Computed values

compound, space group, system, theory, remark, result, experimental value
ZrTi2Co, Cmcm, -, DFT-r2SCAN, -, average interband ε₂ between 800 and 2500 nm 34, -
SrLaAgSi3 (strontium lanthanum silver silicide), "Fmmm, orthorhombic", -, DFT-r2SCAN, -, unscreened Drude plasma energy 2.54 eV; lowest of the three principal unscreened plasma energies 1.96 eV; energy of the lowest plasmon mode 13.09 eV; solar absorptance αs (opaque) 56 %; visible light transmittance of a 10 nm film 27 %; hyperbolic bandwidth 0.00 eV, -
Mg-Al compound MgAl3, "Pm-3m, cubic", -, DFT-r2SCAN, -, unscreened Drude plasma energy 9.69 eV; energy of the lowest plasmon mode 14.74 eV; quasi-static Q_LSPR (−ε1/ε2) at 633 nm 1.1; solar absorptance αs (opaque) 14 %; visible light transmittance of a 10 nm film 7 %; average interband ε₂ between 800 and 2500 nm 67, -
TlMgNpCl6 (thallium magnesium neptunium chloride), "P-31c, trigonal", 237Np Mössbauer spectroscopy, DFT-r2SCAN, -, δ(Np) relative to NpAl2 29 mm/s, -
Fe5O7F3, Pmn21, -, r2SCAN+U, -, conduction-band effective mass 3.90 mₑ, -
Fr3CsBrCl3, "Amm2, orthorhombic", -, DD-r2SCANH, -, computed bandgap 7.23 eV, -
L21 Zr2TiAl, -, -, DFT-HSE06, -, D(E) averaged from about 0.2 eV below to about 0.2 eV above EF 0.545 states/eV per atom; spin polarization near EF -45.70 %; largest atomic spin magnetic moment 1.874 μB, -
Tl2NpO2F4, "C2/m, monoclinic", -, r2SCAN shifted to the HSE06 gap, -, static refractive index n(0) 1.81; high-frequency dielectric constant 3.27; n(589 nm) 1.84; long-wavelength birefringence 0.156; Δn at 589 nm 0.158; Abbe value 42, -
alpha-P4S4, -, -, r2SCAN+rVV10, -, atomic volume 23.2 Å^3/atom, volume = 23.57 Å³/atom (diffraction)
α-FeSi2/O-terminated diamond(001) stack, -, -, DFT-r2SCAN, -, interfacial energy -3.65 J m⁻², -
Mo-Cr compound Mo8Cr, "I4/mmm, tetragonal", -, DFT-r2SCAN, -, Bader partial charge averaged over Mo sites -0.03 e; Bader partial charge averaged over Cr sites 0.27 e, -
Sr2Si5N8, Pmn21, on the r2SCAN structure, B3LYP, -, computed bandgap 4.90 eV, "optical gap = 4.68 eV (at an unstated temperature, by diffuse reflection, on a powder)"
K2LiNpBr6, P21/c, -, r2SCAN+U, -, net magnetization 0.40 Bohr magnetons per atom, -
Cs2HgCl (cesium mercury chloride), "Cmcm, orthorhombic", -, DFT-PBEsol, -, frequency of the lowest Γ-point optical mode (negative values denote imaginary frequencies) 15.26 1/cm, -
Pu-Pd-Au compound PuPd2Au4, "I4/mmm, tetragonal", -, DFT-r2SCAN, -, net magnetization 0.00 Bohr magnetons per atom, -
amorphous Hf79Zr11Lu10 oxide, -, -, r2SCAN+rVV10, a learned potential made the glass, high-frequency dielectric constant ε∞ 4.36; static dielectric constant ε0 19.4, -
Ca2Pd5P2 (calcium palladium phosphide), "P4/mmm, tetragonal", -, DFT-r2SCAN, -, average Bader volume of Ca 12.0 Å³; average Bader volume of Pd 18.8 Å³; average Bader volume of P 16.1 Å³, -
CuNb13O33, C2/m, +4.5% biaxial strain in the (100) plane, PET-MAD-S 1.6 (machine-learned potential), -, atomic volume 15.0 Å^3/atom, "unstrained CuNb13O33 (C2/m): volume = 14.04 Å³/atom (294 K, diffraction)"
FrLuF4 (francium lutetium fluoride), "C2/c, monoclinic", -, DFT-r2SCAN, -, average Bader volume of Fr 41.9 Å³; average Bader volume of Lu 12.5 Å³; average Bader volume of F 18.3 Å³, -
Y4C7 (yttrium carbide), "P21/c, monoclinic", at 300 K, DFT-r2SCAN, -, size of cubic forces relative to harmonic forces in per cent for classical thermal motion 15; percentage contribution of four-phonon processes to the scattering of heat-carrying phonons 7; percentage contribution of tunneling to thermal conductivity 4, -
BiRuTe (bismuth ruthenium telluride), "P21/c, monoclinic", -, strained cells' stresses (r2SCAN+rVV10), -, longitudinal modulus M passed to AMSET 207 GPa, -
Mg2PN3, "Cmc21, orthorhombic", -, DFT-r2SCAN, -, elastic constant C44 139 GPa; elastic constant C55 111 GPa; elastic constant C66 76.5 GPa, -
Ti2AuC, Cmcm, -, DFT-r2SCAN, -, bulk resistivity times mean free path along the axis where the product is largest 26.9 ×10⁻¹⁶ Ω m², -
CoBr2 (cobalt bromide), "P-3m1, trigonal", -, DFT-HSE06, -, E_f -0.98 eV atom⁻¹, formation enthalpy = -55.5 kcal/mol (298 K)